First-principles data

According to r²SCAN+rVV10, HgReO4Cl (C2/m) has a hole mass (at 4° from c) of 1.3 m_e and a hole mass (at 4° from the normal to the bc plane) of 11 m_e. At the DFT-r2SCAN level, LiMgCd3InO6 (Fdd2) shows an energy of formation of -1.73 eV/atom. At the DFT-PBEsol level, Pd4W (R-3m) shows a volume of 14.7 Å³/atom. At the DFT-r2SCAN level, AuPtPdFe (P4mm) shows an electrons per atom (filled shells, Au 5d) of 9.7 and a band centre from the Fermi level (filled shells, Au 5d) of -4.09 eV. At the DFT-r2SCAN level, Sc3SiTe2 (C2/m) shows a mean Bader basin volume (Sc) of 12.1 Å³, a mean Bader basin volume (Si) of 32.4 Å³ and a mean Bader basin volume (Te) of 37.4 Å³. According to r²SCAN+U and HSE06, MoTaO4 (I41md) (remark: signs depend on the cell's orientation) has a piezoelectric strain coefficient (d15) of 7.5 pC/N, a piezoelectric strain coefficient (d31) of 4.5 pC/N and a piezoelectric strain coefficient (d33) of -14.8 pC/N. At the DFT-r2SCAN level, the (331) surface of Y4PtIn (F-43m) shows a surface energy of 1.18 J/m2. According to DFT-r2SCAN, InCuNi2 (I4/mmm) has a resistivity times mean free path along worst axis of 13.6 ×10⁻¹⁶ Ω m². At the r²SCAN+rVV10 level, NaCl-type neptunium antimonide shows an interband ε2 (3 eV) of 11 and an interband ε2 (5 eV) of 9.7. At the DFT-r2SCAN level, RuTi3Bi6O18 (P1) shows a log moment slope with log volume of -0.43. According to DFT-r2SCAN, Ga_In in indium sulfide (R-3c) (1 in 12) has a lattice constant a of 6.563 Å, a lattice constant c of 17.66 Å, a mean distance from the doped site to its 6 nearest neighbours of 2.513 Å and a change in volume per atom of -1.584 %. At the DFT-r2SCAN level, tetragonal MoZnSr2O6 shows an energy above hull of 3 meV/atom, a cohesive energy of 5.37 eV/atom and a density of 5.79 g/cm³. At the DFT-HSE06 level, Ag2BiGaTe4 (I-4) shows a calculated band gap of 1.19 eV. At the DFT-r2SCAN level, TaZr2HfN (P4/mmm) shows a colour CIELAB (L*) of 79, a colour CIELAB (a*) of 0.00, a colour CIELAB (b*) of 5 and a colour CIELAB (C*) of 5. At the DFT-r2SCAN level, a (10-11)-oriented surface of TiScN2 (R-3m) (terminated by half a plane of Sc, with N beneath) shows a work function of 1.94 eV. At the r²SCAN+SOC level, n-type conduction in BeCaB2O5 (P21/c) shows a Seebeck coefficient at 300 K (doping 1e+18 per cm³) of -477 μV/K, a Seebeck coefficient at 300 K (doping 1e+19 per cm³) of -282 μV/K, a Seebeck coefficient at 300 K (doping 1e+20 per cm³) of -116 μV/K and a Seebeck coefficient at 300 K (doping 1e+21 per cm³) of -43 μV/K. According to BLYP, C15 LaRh2 (Fd-3m) has a volume of 20.2 Å³/atom. Experiment gives it a volume of 18.63 Å³/atom (diffraction). According to r²SCAN+rVV10 with HSE06 band edges, the Fm-3m MgO(100)/P63/mmc MoTe2(0001) heterojunction has a valence offset (film less substrate) of -1.24 eV and a conduction offset (film less substrate) of 4.24 eV. According to r²SCAN+rVV10, CrGa2Te4 (P-3m1) has a states at Fermi level with spin-orbit coupling of 0.37 per eV per atom. According to r²SCAN shifted to the HSE06 gap, WZrCdO6 (P42nm) has a refractive index at 589 nm (across c) of 2.32 and a refractive index at 589 nm (along c) of 2.31. According to HSE06+SOC, holes in Bi2OSe2 (Cmc21) has a highest power factor over relaxation time (300 K) of 6.5 ×10¹⁰ W/(m K² s), a highest power factor over relaxation time (600 K) of 19 ×10¹⁰ W/(m K² s) and a highest power factor over relaxation time (900 K) of 33 ×10¹⁰ W/(m K² s). At the DFT-HSE06 level, CuYOSe (P4/nmm) shows a lowest optical phonon at the zone centre (negative if imaginary) of 53.70 cm⁻¹. According to r²SCAN+rVV10, C16H16N2O3S (P-1) has a hole mass (along a) of 5.6 m_e. According to DFT-r2SCAN, the 99Ru Mössbauer spectrum of SrLaY2Ru (P4/mmm) has an isomer shift against Ru metal (Ru) of 0.41 mm/s, a quadrupole coupling (Ru) of 0.13 mm/s, a field gradient Vzz (Ru) of 1.71 ×10²¹ V/m² and a field gradient's asymmetry (Ru) of 0.00. According to DFT-HSE06, Cr3GaS6 (P3m1) has a calculated band gap of 0.50 eV. At the r²SCAN+rVV10 level, KSbSe2 (C2/c) shows a volume of 32.1 Å³/atom. Measurements on KSbSe2 (P-1) find a volume of 30.48 Å³/atom (diffraction). At the DFT-HSE06 level, Li8SbS6 (R-3) shows a sizes of the largest moments within atomic spheres (Sb) of 0.15 μB. According to r²SCAN+rVV10, C10H22MgN4O16P4 (P-1) has a nearest neighbours (H–O) of 0.97 Å, a nearest neighbours (N–H) of 1.04 Å, a nearest neighbours (H–C) of 1.07 Å, a nearest neighbours (N–C) of 1.33 Å, a nearest neighbours (C–O) of 1.43 Å and a nearest neighbours (P–O) of 1.50 Å. According to r²SCAN shifted to the HSE06 gap, 12H-Ru2Cr2Ba6Na2O17 has a calculated onset above band gap of 0.06 eV, an onset of direct absorption at 10 per μm of 2.72 eV, a direct absorption at 589 nm of 0.00 per μm and an efficiency of an ideal solar cell 0.5 μm thick by direct absorption of 11.4 %. According to r²SCAN+rVV10, BaAlSbS4 (P21/m) has an electron density of states mass of 3.6 m_e, an effective density of conduction states at 300 K of 1.7e+20 per cm³, a distance to the next conduction band of 0.23 eV, a hole mass of 2.0 m_e, a hole density of states mass of 5.1 m_e and an effective density of valence states at 300 K of 2.9e+20 per cm³. According to r²SCAN+U, a (112)-oriented surface of orthorhombic vanadium(III) phosphate (Cmcm) (O-terminated, with O beneath) has a calculated gap at face of 1.27 eV. According to r²SCAN+rVV10, SnGd2At2 (P-3m1) has an electron density of states mass of 1.1 m_e, an effective density of conduction states at 300 K of 2.9e+19 per cm³, a distance to the next conduction band of its spin of 0.00 eV, a hole mass of 0.99 m_e, a hole density of states mass of 1.5 m_e and an effective density of valence states at 300 K of 4.6e+19 per cm³.